{"formula": "cesium nitrate", "sg": "No. 59", "xc": "DFT-r2SCAN", "principal EFG component Vzz at the Cs site [×10²¹ V/m²]": -4.84, "(Vxx − Vyy)/Vzz at the Cs site": 0.76, "Cs quadrupolar coupling constant CQ (absolute value) [MHz]": 0.402, "highest ν_NQR(Cs) [MHz]": 0.081, "principal EFG component Vzz at the N site [×10²¹ V/m²]": -0.21, "(Vxx − Vyy)/Vzz at the N site": 0.05}
{"formula": "Co3InSnS2", "sg": "R-3m", "xc": "DFT-HSE06", "optical dielectric constant": 20.1, "refractive index n": 4.49, "linear birefringence": 1.064, "sub-bandgap reflectance": 0.404, "αel [Å³ per formula unit]": 22.2}
{"formula": "AuGa(110) surface", "sg": "No. 62", "xc": "DFT-PBEsol", "work function φ [eV]": 4.47}
{"formula": "LaMgNS", "sg": "No. 123", "xc": "DFT-PBEsol", "formation energy [eV per atom]": -1.31}
{"formula": "Sc4MgRhGa2", "sg": "R-3m", "xc": "DFT-r2SCAN", "bare plasma frequency ωpl [eV]": 3.30, "root-mean-square Fermi velocity [×10⁵ m/s]": 4.02, "figure of merit ρ0λ [×10⁻¹⁶ Ω m²]": 19.5, "ωp,min [eV]": 3.20, "largest principal plasma frequency [eV]": 3.50, "resistivity × MFP along the best axis [×10⁻¹⁶ Ω m²]": 17.2}
{"formula": "S2ScTl", "sg": "No. 166", "xc": "HISS", "theoretical bandgap energy [eV]": 1.43, "measured": "S2ScTl (P63/mmc): band gap = 1.51 eV (optical)"}
{"formula": "Ga4Sm9", "sg": "No. 87", "xc": "DFT-r2SCAN", "bulk modulus K [GPa]": 51}
{"formula": "LaCrTiO6", "sg": "P-31c", "xc": "r2SCAN+U", "magnetic polarization J [T]": 0.10}